DFT results

formula & space group & method & remark & result & measured \\
\hline
La6 O12 Tc1 & R$\bar{3}$ & DFT (r2SCAN) & the magnetic order is undecided & largest atomic moment 0.56 μB; magnetisation 0.04 T; lead of parallel spins over the best other order 0.1 meV per magnetic atom & - \\
Bi3 Mg4 Na4 Ru1 & P$\bar{1}$ & DFT (r2SCAN) & - & largest atomic moment 1.29 μB; magnetisation 0.00 T; lead of parallel spins over the best other order -42 meV per magnetic atom & - \\
Co6 In1 Ti5 & P$\bar{3}$m1 & DFT (r2SCAN) & - & largest atomic moment 1.41 μB; magnetisation 0.36 T; size of the spin polarisation at Fermi level 91 %; lead of parallel spins over the best other order 56 meV per magnetic atom & - \\
Cu1 Fe2 Hf5 & Cm & DFT (r2SCAN) & - & largest atomic moment 2.44 μB; magnetisation 0.00 T; size of the spin polarisation at Fermi level 0.00 %; lead of parallel spins over the best other order -17 meV per magnetic atom & - \\
O11 Ti4 V2 & P$\bar{1}$ & r2SCAN+U & - & largest atomic moment 1.48 μB; magnetisation 0.00 T; lead of parallel spins over the best other order -19 meV per magnetic atom & - \\
Ba4Fe4O11 & Cmmm & DFT (r2SCAN) & - & largest atomic moment 3.76 μB; magnetisation 0.00 T; lead of parallel spins over the best other order -161 meV per magnetic atom & - \\
LiBa2Pd & R3m & r2SCAN+rVV10 & the magnetic order is undecided & largest atomic moment 0.03 μB; magnetisation 0.01 T; size of the spin polarisation at Fermi level 21 % & - \\
Li4 O5 Re1 & I4/m & DFT (r2SCAN) & - & largest atomic moment 0.41 μB; magnetisation 0.00 T; size of the spin polarisation at Fermi level 0.00 %; lead of parallel spins over the best other order -7 meV per magnetic atom & - \\
As7 S8 Si8 W1 & P1 & r2SCAN+rVV10 & - & largest atomic moment 1.55 μB; magnetisation 0.00 T; lead of parallel spins over the best other order -16 meV per magnetic atom & - \\
O24 P6 V7 & P$\bar{1}$ & r2SCAN+U & - & largest atomic moment 2.23 μB; magnetisation 0.00 T; lead of parallel spins over the best other order -8 meV per magnetic atom & - \\
Hg1 K3 O12 Ru4 & R3 & DFT (r2SCAN) & - & largest atomic moment 1.35 μB; magnetisation 0.01 T; size of the spin polarisation at Fermi level 22 % & - \\
Np1 O6 Ti2 & C2/m & DFT (r2SCAN) & - & largest atomic moment 2.60 μB; magnetisation 0.00 T & - \\
TlMnF4 & C2/c & r2SCAN+U & the magnetic order is undecided & largest atomic moment 3.29 μB; magnetisation 0.51 T; lead of parallel spins over the best other order 0.0 meV per magnetic atom & TlMnF4 (phase not stated): ordered moment = 3.13 μB (for Mn, 1.34 K, neutron powder diffraction) \\
Al1 Cu1 Fe1 Ge1 & F$\bar{4}$3m & DFT (PBEsol) & - & largest atomic moment 1.04 μB; magnetisation 0.00 T; size of the spin polarisation at Fermi level 0.00 %; lead of parallel spins over the best other order -20 meV per magnetic atom & - \\
Fe1 Ni2 S3 & Pmmn & DFT (r2SCAN) & - & largest atomic moment 2.86 μB; magnetisation 0.00 T; size of the spin polarisation at Fermi level 0.00 %; lead of parallel spins over the best other order -72 meV per magnetic atom & - \\
Co5 Mn7 Po2 & Amm2 & DFT (r2SCAN) & the magnetic order is undecided & largest atomic moment 3.74 μB; magnetisation 0.00 T; size of the spin polarisation at Fermi level 0.00 %; lead of parallel spins over the best other order -86.7 meV per magnetic atom & - \\
Ti$_{3}$CuC$_{2}$ MAX phase & - & DFT (r2SCAN) & the magnetic order is undecided & largest atomic moment 0.10 μB; magnetisation 0.10 T; size of the spin polarisation at Fermi level 36 %; lead of parallel spins over the best other order 3 meV per magnetic atom & - \\
F6 La1 Mn1 & P2$_{1}$/c & r2SCAN+U & - & largest atomic moment 3.25 μB; magnetisation 0.00 T; lead of parallel spins over the best other order -15 meV per magnetic atom & - \\
cupric chloride & P$\bar{1}$ & r2SCAN+rVV10 & - & largest atomic moment 0.51 μB; magnetisation 0.00 T; lead of parallel spins over the best other order -65 meV per magnetic atom & CuCl2 (C2/m): ordered moment = 0.5 μB (for Cu, at 2 K, by neutron diffraction, on a powder) \\
Cu5 O13 Sc5 & P1 & DFT (r2SCAN) & - & largest atomic moment 0.56 μB; magnetisation 0.00 T; lead of parallel spins over the best other order -4 meV per magnetic atom & - \\
C4 F24 Fe2 O9 Sb4 & C2 & r2SCAN+U+rVV10 & - & largest atomic moment 3.78 μB; magnetisation 0.00 T; lead of parallel spins over the best other order -164 meV per magnetic atom & - \\
CoRh3O6 & I41/amd & r2SCAN+U & the magnetic order is undecided & largest atomic moment 2.48 μB; magnetisation 0.00 T; size of the spin polarisation at Fermi level 0.00 %; lead of parallel spins over the best other order -3 meV per magnetic atom & - \\
Sr2MgIn2N4 & C2/m & DFT (r2SCAN) & - & largest atomic moment 0.20 μB; magnetisation 0.00 T; lead of parallel spins over the best other order -212 meV per magnetic atom & - \\
L12 Ni$_{3}$Cu & - & DFT (r2SCAN) & - & largest atomic moment 0.62 μB; magnetisation 0.47 T; size of the spin polarisation at Fermi level 62 %; lead of parallel spins over the best other order 52 meV per magnetic atom & - \\